Compound  Symmetry  System  Functional  Remark  Result  measured
Mg₂CaP₂O₈  R-3  -  r2SCAN+D4  -  lowest optical phonon at the zone centre (negative if imaginary) -35.47 cm⁻¹; mean electronic relative permittivity 2.820; long-wavelength refractive index (mean over directions) 1.679; birefringence (extraordinary less ordinary index) -0.004  -
Ni₁₁Ir  P-62m  -  DFT (PBEsol)  -  volume 10.8 Å³/atom  -
CdNa₃Cs₃Cl₈  R-3m  -  r2SCAN+rVV10  -  electron density of states mass 0.51 m_e; effective density of conduction states at 300 K 9.2e+18 per cm³; distance to the next conduction band 0.82 eV; hole mass 9.2 m_e; hole density of states mass 13 m_e; effective density of valence states at 300 K 1.2e+21 per cm³  -
Zr₇As₄  C2/m  -  DFT (r2SCAN)  -  resistivity times mean free path along worst axis 47.5 ×10⁻¹⁶ Ω m²  -
Bi₃Sr₂  Pnna  holes  r2SCAN with spin–orbit coupling  The undoped crystal's own electrons and holes change the coefficient by 10 μV/K or more up to 10²¹ per cm³ at 300 K, up to 10²¹ at 600 K and up to 10²¹ at 900 K, and the second set's often at heavier doping and lower temperature too. Those values, of which some even have their sign reversed, hang on the overlap, and on giving electrons and holes the same relaxation time. r2SCAN can close a real gap. HSE06 gives these bands no gap  Seebeck coefficient at 900 K (doping 1e+18 per cm³) -18 μV/K; Seebeck coefficient at 900 K (doping 1e+19 per cm³) -18 μV/K; Seebeck coefficient at 900 K (doping 1e+20 per cm³) -18 μV/K; Seebeck coefficient at 900 K (doping 1e+21 per cm³) -22 μV/K  -
UAcN₃  Pm-3m  -  DFT (r2SCAN)  has imaginary modes  most imaginary phonon frequency -209 cm-1; highest phonon frequency 861 cm-1; highest longitudinal phonon frequency at gamma 755 cm-1  -
TiHfCAs  P-3m1  -  DFT (r2SCAN)  -  elastic constant (C11) 272 GPa; elastic constant (C12) 108 GPa; elastic constant (C13) 134 GPa; elastic constant (C33) 325 GPa; elastic constant (C44) 154 GPa; elastic constant (C14) -13.9 GPa  -
Sc2IrPt3Ge4  P-4m2  -  DFT (r2SCAN)  -  interband ε2 (0.5 eV) 32; interband ε2 (0.75 eV) 26; interband ε2 (1 eV) 19; interband ε2 (1.25 eV) 23; interband ε2 (1.5 eV) 26; interband ε2 (2 eV) 20  -
AlInAg₂O₄  P-3m1  holes  HSE06 with spin–orbit coupling  -  Seebeck coefficient at 300 K (doping 1e+18 per cm³) 780 μV/K; Seebeck coefficient at 300 K (doping 1e+19 per cm³) 582 μV/K; Seebeck coefficient at 300 K (doping 1e+20 per cm³) 384 μV/K; Seebeck coefficient at 300 K (doping 1e+21 per cm³) 184 μV/K  -
Ga₄Ir₄Ba₃  I-43m  -  DFT (r2SCAN)  -  bulk modulus 96 GPa  -
A15 Mo₃Si  -  -  isotropic Eliashberg theory in r2SCAN  -  superconducting temperature by isotropic Eliashberg theory 0.8 K  superconducting temperature 1.3 K
Au2BiAs  R-3m  -  DFT (r2SCAN)  -  states at Fermi level with spin-orbit coupling 0.39 per eV per atom  -
U₂PaK₃Te₆  C2/m  -  r2SCAN+rVV10  -  net magnetic moment 0.00 μB/atom  -
TlK4CuO2S  P4/mmm  -  hybrid DFT (HSE06)  -  lowest optical phonon at the zone centre (negative if imaginary) -51.20 cm⁻¹  -
ZnY₂Si₃  Imm2  -  DFT (r2SCAN)  -  calculated band gap 0.00 eV  -
AgAsO3  C2/m  -  DFT (r2SCAN)  -  energy above hull 7 meV/atom; cohesive energy 3.83 eV/atom; density 6.29 g/cm³  -
Sn₂Nb₃  P4/mbm  -  DFT (r2SCAN)  -  volume 19.8 Å³/atom  -
Tl₂RaPo₂  R-3m  -  r2SCAN shifted to the HSE06 gap with spin–orbit coupling  -  refractive index at long wavelengths 3.58; electronic permittivity 12.8; refractive index at 589 nm 3.98; birefringence at long wavelengths 0.514; birefringence at 589 nm 0.065; onset of direct absorption at 1 per μm 1.17 eV  -
ordered Ge₀.₁₂₅Si₀.₈₇₅  P-43m  Fe at an interstitial site  r2SCAN, against HSE06's band edges  -  defect's donor level, below the conduction-band bottom 0.57 eV; defect's deepest level, from the nearer band edge 0.40 eV  -
orthorhombic As₂O₅  -  H at an interstitial site  r2SCAN with HSE06 band edges  further charges may be stable  unpaired electrons (charge +1) 0.00; unpaired electrons (charge 0) 1  -
BaAlSi  P63/mmc  -  DFT (r2SCAN)  -  mean Bader basin volume (Ba) 29.4 Å³; mean Bader basin volume (Al) 15.6 Å³; mean Bader basin volume (Si) 38.6 Å³  -
Sc₂ZnS₄ thiospinel  -  -  DFT (r2SCAN)  -  distance to the next valence band 0.00 eV  -
AlNi₂Y₄Ge₄  C2/m  -  DFT (r2SCAN)  -  quadrupole coupling size (Al) 5.58 MHz; highest NQR line (Al) 1.57 MHz  -
Fe₄NiCuO₈  C2/m  T = 600 K  r2SCAN+U  -  lattice thermal conductivity 9.2 W/(m K); isotopically pure lattice thermal conductivity 9.2 W/(m K); lattice thermal conductivity in 100 nm grains 5.8 W/(m K); lattice thermal diffusivity 2.5 mm²/s; isochoric heat capacity 3.68 MJ/(m³ K); heat capacity weighted anharmonic linewidth percent of frequency 3.4  -
TeS  P1  n-type conduction  HSE06 with spin–orbit coupling  -  Seebeck coefficient at 900 K (doping 1e+18 per cm³) -625 μV/K; Seebeck coefficient at 900 K (doping 1e+19 per cm³) -430 μV/K; Seebeck coefficient at 900 K (doping 1e+20 per cm³) -248 μV/K; Seebeck coefficient at 900 K (doping 1e+21 per cm³) -132 μV/K  -
InAlP2  P-4m2  electrons  r2SCAN with spin–orbit coupling  -  highest power factor over relaxation time (with a coefficient of at least 100 microvolt per K, 300 K) 12 ×10¹⁰ W/(m K² s); highest power factor over relaxation time (with a coefficient of at least 100 microvolt per K, 600 K) 42 ×10¹⁰ W/(m K² s)  -
Ga₂SrP₂  R-3m  n-type conduction  HSE06 with spin–orbit coupling  -  Seebeck coefficient at 900 K (doping 1e+18 per cm³) -106 μV/K; Seebeck coefficient at 900 K (doping 1e+19 per cm³) -430 μV/K; Seebeck coefficient at 900 K (doping 1e+20 per cm³) -274 μV/K; Seebeck coefficient at 900 K (doping 1e+21 per cm³) -108 μV/K  -
BaMnAs₂O₈  C2/m  -  r2SCAN+U  -  mean phonon frequency (Ba) 86 cm-1; mean phonon frequency (Mn) 348 cm-1; mean phonon frequency (As) 325 cm-1; mean phonon frequency (O) 466 cm-1  -
Ge₀.₇₃₃Pt₀.₂₆₇Te  R3m  randomly substituted solid solution  r2SCAN+rVV10  -  mean nearest neighbour distances (Ge–Te) 2.93 Å; mean nearest neighbour distances (Pt–Te) 2.80 Å  -
C7H11LaN10O6  I212121  -  r2SCAN+rVV10  -  energy above hull 209 meV/atom; cohesive energy 4.83 eV/atom; density 2.15 g/cm³  -
Ga₂Pd₂La₃  Pbcm  -  DFT (r2SCAN)  -  plasma frequency 1.84 eV; rms Fermi velocity 2.39 ×10⁵ m/s; resistivity times mean free path 37.3 ×10⁻¹⁶ Ω m²; lowest plasma frequency 1.59 eV; highest plasma frequency 1.99 eV; resistivity times mean free path along best axis 32.5 ×10⁻¹⁶ Ω m²  -
P6322 Ni3N(0001) on P-3m1 HfTe2(0001)  -  -  r2SCAN+rVV10  -  work of separation 1.42 J/m²; shortest distance across 2.42 Å; contact potential 0.433 eV  -